Computed values

crystal; space group; system; theory; result; measured
SiP; -; isolated sheet, 180°-twisted bilayer with P in the hollow position; HSE06+D3; "theoretical E_g (direct) 2.732 eV; adhesion energy between the two layers 0.210 J m⁻²"; -
Ga3Al2AsSb4; #44; +1.5% [010] uniaxial strain; optB88-vdW; theoretical E_g (direct) 0.199 eV; -
BaBiSbO6; #149; cell parameters taken from BaBiAsO6; DD-r²SCANH; theoretical E_g (direct) 5.032 eV; -
red ZnP2; -; uniaxial ε_[001] = -2.25%, ε_⊥ = 0; DFT (PBEsol); theoretical E_g (direct) 1.278 eV; unstrained ZnP2 (P43212): smallest direct gap = 2.46 eV (at an unstated temperature)